Calculated properties

With LDA, we obtain for Fe1 Ir3 in P6_3/mmc, no. 194 (remark: not the ground state) a net magnetic moment μ of 0.66 μB per atom.
Calculations on B36 C1 Ca3 Si9 in R3m, no. 160 (temp. 600 K) with r²SCAN yield a median mean free path of heat-carrying phonons of 150 nm, a median group velocity of heat-carrying phonons of 6.9 km s⁻¹ and a median phonon lifetime (heat-carrying modes) of 20 ps.
With MACE-MPA-0 (machine-learned potential), we obtain for Ge2 Mn1 Y1 in Cmcm, no. 63 (remark: not the ground state) a lowest q = 0 optical phonon frequency ν_opt (minus sign if imaginary) of -73.64 cm^-1.
With r²SCAN, we obtain for Cs1 F5 Rh1 in Imma, no. 74 a volume of 19.1 Å^3/atom.
With PBEsol, we obtain for In in R-3m, no. 166 (remark: doubtful) an average electron speed at the Fermi level of 11.30 10⁵ m/s.
With r²SCAN, we obtain for CaGa2TeO6 in C2/c a Ga quadrupolar coupling magnitude of 26.8 MHz, a highest zero-field quadrupole resonance frequency of the Ga nuclei of 14.5 MHz, an electric field gradient Vzz at Te of -38.3 ×10²¹ V/m² and an EFG asymmetry parameter η at the Te site of 0.54.
With r²SCAN and HSE06, we obtain for Ba5 O10 Ru2 in C222_1, no. 20 a frequency of the strongest IR mode of 601 cm^-1, an intensity of the strongest IR band of 2198 km/mol, a total infrared absorption intensity of 14419 km/mol and a max. polar LO freq. of 741 cm^-1.
Calculations on Ba1 Cu2 O2 in I4_1/amd, no. 141 with PBEsol yield a volume of 16.0 Å^3/atom. As measured, it has a volume of 16.48 Å³/atom (diffraction).
Calculations on an YPt2(100)/Sr2ZnN2(001) junction with r²SCAN+rVV10 (remark: this method failed a lab check: work of separation) yield an ideal work of separation of 1.89 J m-2.
With r²SCAN, we obtain for Fe10 Si2 Y1 in Immm, no. 71 a mass density of 6.94 g/cm^3, an E_compound − E_competing phases of 38 meV/atom, an atomization energy per atom of 4.81 eV/atom and a density of states at the Fermi energy of 0.59 per eV per atom.
With r²SCAN+rVV10, we obtain for an YPd3(100)/BaZrO3(100) junction a minimum interfacial distance of 2.61 Å and an interfacial dipole shift of 1.08 eV.
With r²SCAN+rVV10 with HSE06 band edges, we obtain for SiTe2(0001) on top of CaZrO3(001) (remark: this method failed a lab check: a barrier's change between two metals on one substrate) a barrier height ΦBn of 3.64 eV and a barrier height ΦBp of 1.99 eV.
With r²SCAN, we obtain for Cu7 Sc3 Zn2 in R-3m, no. 166 a volume of 14.5 Å^3/atom.
Calculations on LiMgBi in Cmcm with r²SCAN+rVV10 yield an average DOS within approximately ±0.2 eV of the Fermi level of 0.404 states/eV per atom.
With HSE06, we obtain for Sb2 Te5 in Fdd2, no. 43 a computed lowest direct band-gap energy E_dir of 1.816 eV.
Calculations on Cu3 Zr1 in C2/m, no. 12 (without spin polarization) with r²SCAN yield a computed energy band gap of 0.00 eV.
With optB86b-vdW, we obtain for Ge1 Sb1 Te3 in R3m, no. 160 a mass density of 6.42 g/cm^3, an E_compound − E_competing phases of 27 meV/atom and a density of states at the Fermi energy of 0.59 per eV per atom.
Calculations on Ac1 Rb2 Te4 U1 in P2/m, no. 10 with r²SCAN+rVV10 yield an energy above hull (E_hull) of 7 meV/atom, an atomization energy per atom of 4.19 eV/atom, a mass density of 5.79 g/cm^3 and a SOC-corrected formation energy of -1.471 eV/atom.
With r²SCAN+rVV10, we obtain for Ba1 Cu1 Dy1 Te3 in Cmcm, no. 63 (temp. 600 K) a frequency ω at which the normalized cumulative κL of 100 nm grains reaches 50% of 38 cm^-1 and a frequency ω at which the normalized cumulative κL of 100 nm grains reaches 90% of 94 cm^-1.
With r²SCAN, we obtain for Bi1 O4 Sb1 in I4_1/a, no. 88 a directionally averaged hole effective mass (harmonic mean) of 1.444 m_0.
Calculations on V(O)–C(Al) in α-Al2O3 in R-3c, no. 167 with HSE06 (remark: a lower state of C_Al–v_O(+4) may be missing; C_Al–v_O(+4) may not be converged; C_Al–v_O can rearrange into a lower defect) yield a complex binding energy for Fermi level at the valence band maximum (> 0 is attractive) of 0.04 eV.
With PBEsol, we obtain for Fe1 Ge1 Sr1 in P4/nmm, no. 129 (remark: not the ground state) a volume of 22.7 Å^3/atom.
With r²SCAN+rVV10, we obtain for a Ni(111)/RbNdS2(0001) junction a minimum interfacial distance of 3.31 Å and an interfacial dipole shift of 2.86 eV.
With HISS, we obtain for Mg5Ag6Pb in Immm a volume of 19.3 Å^3/atom.